Simulation summary

SrGa2O4 in P2_1/c
functional: r2SCANh
average volume per atom: 14.3 Å^3/atom
observed: volume = 14.42 Å³/atom (diffraction)

Ga8Se5S3 in P3m1, Si_Ga (site 3 of 8), dopant: Si, 12.5%
functional: r2SCAN+D3(BJ)
theoretical gap between the highest occupied and lowest unoccupied levels: 0.000 eV

MnPt2Zn2 in Cmmm
functional: r2SCAN
EFG tensor eigenvalue Vzz for Mn: -2.37 ×10²¹ V/m²
EFG asymmetry parameter η at the Mn site: 0.80
Mn NQCC (absolute value): 18.9 MHz
Mn NQR frequency ν_NQR (highest line): 5.17 MHz
EFG tensor eigenvalue Vzz for Zn: -3.28 ×10²¹ V/m²
EFG asymmetry parameter η at the Zn site: 0.84

Cr2XeF10 in P-1
functional: r2SCAN+U+rVV10
Cr spin moment magnitude (with SOC): 1.56 μB
net spin magnetic moment including spin–orbit interaction: 2.00 μB per formula unit

ThTc2Si2 in I4/mmm
functional: r2SCAN
shear modulus: 31.1 GPa
Young's modulus: 87.6 GPa
ν: 0.41
density: 9.04 g/cc
bulk modulus (K): 157 GPa
universal elastic anisotropy index: 4.4

dhcp Cu
functional: LAK
density of states N(E) averaged over approximately EF ± 0.2 eV: 0.300 states/eV per atom
E − E_fcc: 4.77 meV per atom

ScRhSb in F-43m
functional: PBEsol with spin–orbit coupling
electrical resistivity at 300 K: 29.0 uOhm cm

ScMnAsO in P4/nmm, (100) slab, ScMnAsO-terminated, with ScMnAsO beneath
functional: r2SCAN
local magnetic moment of the topmost Mn atoms: 3.90 μB

MgInAlSe4 in I-4, at T = 600 K
functional: r2SCAN+rVV10
κ_lat: 2.6 W/mK
kL (no isotope scattering): 2.6 W/mK
κph with boundary scattering for 100 nm grains: 1.7 W/mK
lattice thermal diffusivity αL: 1.7 mm²/s
volumetric heat capacity at constant volume: 1.51 MJ/(m³ K)
heat-capacity-weighted anharmonic linewidth-to-frequency ratio in percent: 2.6

NbZn13 in C2/m
functional: r2SCAN
reflectivity (450 nm): 62 %
reflectivity (550 nm): 61 %
reflectivity (633 nm): 63 %
reflectivity (650 nm): 64 %

Ca2PtCu3Ge4 in P-4m2
functional: r2SCAN
unscreened Drude plasma energy: 5.62 eV
unscreened plasma energy (minimum over polarisation directions): 4.13 eV
lowest plasmon excitation energy: 15.05 eV
plasmonic quality factor −ε1/ε2 at 633 nm: 1.2
solar absorptance αs (opaque): 32 %
visible transmittance T_vis at a film thickness of 10 nm: 44 %

Mg2Pd2Au in C2/m
functional: r2SCAN
average volume per atom: 16.2 Å^3/atom

Na3Tm2ScSe6 in C2/m
functional: r2SCAN
electron effective mass along the b axis: 0.53 m0
electron mass 6° off the a-axis: 0.59 m0
electron effective mass at 6° from the normal to the ab plane: 0.98 m0

Ag3TaTe4 in P-43m
functional: r2SCAN+rVV10
theoretical VBM–CBM gap: 1.43 eV

Tl3CeSc2S6 in C2/m
functional: r2SCAN+rVV10
average volume per atom: 24.6 Å^3/atom

Mg2Pb5S7 in C2/m
functional: r2SCAN
unit-cell parameter a: 7.008 angstrom
b lattice parameter: 4.047 angstrom
lattice parameter c: 23.82 angstrom

MgRhF6 in C2/m
functional: r2SCAN+rVV10
mean Rh spin magnetic moment including the spin polarization it induces: 1 μB

RhAgIn2 in P4/mmm
functional: r2SCAN
reflectance dip wavelength: 410 nm
reflectance at the dip: 42 %

ZnIrTaO6 in P4_2nm
functional: r2SCAN shifted to the HSE06 gap
refractive index at 589 nm (E ⊥ c): 3.62
refractive index n in the crystallographic c direction at λ = 589 nm: 3.07

melt-quenched amorphous silicon-selenium (16 at.% Si and 84 at.% Se)
functional: r2SCAN
remark: a learned potential made the glass
total dielectric constant (electronic + ionic): 6.597

C8H30N4O24Sc2 in P-1
functional: r2SCAN+rVV10
shortest H–O bond length: 0.97 angstrom
shortest H–C bond length: 1.09 angstrom
shortest N–O bond length: 1.21 angstrom
shortest C–O bond length: 1.43 angstrom
shortest Sc–O bond length: 2.04 angstrom

BaZrSb2 in R-3m
functional: r2SCAN+rVV10
C_abs/V of a small sphere in water (400–700 nm): 14 μm²/μm³
C_abs/V of a small sphere in water (700–1350 nm): 6.7 μm²/μm³

largely disordered Tl3Ta deposited on a-HfSiO4
functional: r2SCAN with HSE06 band edges
remark: a learned potential made the glass; doubtful
hole Schottky barrier: 4.54 eV

Cs4SrPu3O12 in Im-3m
functional: r2SCAN
formation energy relative to the convex hull: 34 meV per atom
cohesive energy: 5.01 eV/atom
density: 7.42 g/cc
heat of formation with spin-orbit effects included: -2.655 eV/atom